First-principles data

formula & space group & theory & result & experiment \\
\hline
Ti$_2$TaSi$_2$ & P4/mbm & PBEsol+DMFT & γ 5.965 mJ/(mol K²) & - \\
La$_3$Ir$_7$Cu$_2$ & R$\bar{3}$m & r²SCAN & energy above the convex hull 0.0 meV/atom; cohesive energy E$_c$ 6.38 eV atom⁻¹; density of states at the Fermi level 0.60 per eV per atom; unrenormalised electronic heat capacity coefficient 16.9 mJ/(mol K²); density 14.61 g/cm3; formation enthalpy with spin-orbit coupling -0.592 eV atom⁻¹ & - \\
magnesium metasilicate (MgSiO3) & C2/m & PBEsol & lowest zone-centre optic mode frequency (negative when imaginary) 150.6 cm⁻¹; average high-frequency dielectric constant 2.972; directionally averaged linear coefficient of thermal expansion (CTE) at 300 K 8.355 ppm/K; average Grüneisen parameter at 300 K 1.171; molar heat capacity at constant pressure and 300 K 82.25 J/(mol K); entropy (298.15 K) 65.80 J/(mol K) & MgSiO3 (Pbca): electronic permittivity 2.69 (along b, 60 K, polarised infrared reflectance), Grüneisen parameter 1.05 (single crystal, 295 K); MgSiO3 (enstatite, Pbca): heat capacity 81.95 J/(mol K) (298 K), standard entropy 67.9 J/(mol K) (298 K); MgSiO3 (phase not stated): linear thermal expansion coefficient 7.8 10⁻⁶/K (ceramic) \\
RuCu5Pd3 & Imm2 & PBEsol+DMFT & γ 29.781 mJ/(mol K²) & - \\
Ba$_2$Au$_3$Ge & Pmm2 & r²SCAN & energy above the convex hull 46 meV/atom; cohesive energy E$_c$ 3.78 eV atom⁻¹; density of states at the Fermi level 0.49 per eV per atom; unrenormalised electronic heat capacity coefficient 6.84 mJ/(mol K²); density 9.21 g/cm3; formation enthalpy with spin-orbit coupling -0.740 eV atom⁻¹ & - \\
Rb$_2$PuZrTe$_4$ & P2/m & r2SCAN+rVV10 & energy above the convex hull 24 meV/atom; cohesive energy E$_c$ 3.96 eV atom⁻¹; density of states at the Fermi level 0.48 per eV per atom; unrenormalised electronic heat capacity coefficient 9.04 mJ/(mol K²); density 5.93 g/cm3; formation enthalpy with spin-orbit coupling -1.277 eV atom⁻¹ & - \\
CaRuPtSi2 & I-4m2 & PBEsol+DMFT & γ 3.635 mJ/(mol K²) & - \\
ZrTi4Pd5 & P4/mmm & r²SCAN & energy above the convex hull 70 meV/atom; cohesive energy E$_c$ 5.03 eV atom⁻¹; density of states at the Fermi level 0.81 per eV per atom; unrenormalised electronic heat capacity coefficient 19.1 mJ/(mol K²); density 8.47 g/cm3 & - \\
C15b AuBe$_5$ & - & r²SCAN & phonon entropy at 50 K 7.2 J/(mol K); phonon entropy at 100 K 23.4 J/(mol K); phonon entropy at 200 K 62.4 J/(mol K); phonon entropy at 298 K 100.2 J/(mol K); phonon entropy at 600 K 186.6 J/(mol K); phonon entropy at 1000 K 259.2 J/(mol K) & - \\
Ta$_5$Nb$_4$V & P4/mmm & r²SCAN & energy above the convex hull 32 meV/atom; cohesive energy E$_c$ 7.01 eV atom⁻¹; density of states at the Fermi level 1.22 per eV per atom; unrenormalised electronic heat capacity coefficient 28.7 mJ/(mol K²); density 12.46 g/cm3; formation enthalpy with spin-orbit coupling 0.005 eV atom⁻¹ & - \\
MgCdZn2S4 & I-42m & r²SCAN & constant-volume heat capacity at 50 K 49.6 J/(mol K); constant-volume heat capacity at 100 K 103.2 J/(mol K); constant-volume heat capacity at 200 K 160.8 J/(mol K); constant-volume heat capacity at 298 K 180.0 J/(mol K); constant-volume heat capacity at 600 K 194.4 J/(mol K); constant-volume heat capacity at 1000 K 197.6 J/(mol K) & - \\
Ni$_2$PtAl$_3$ & P3m1 & PBEsol+DMFT & γ 7.518 mJ/(mol K²) & - \\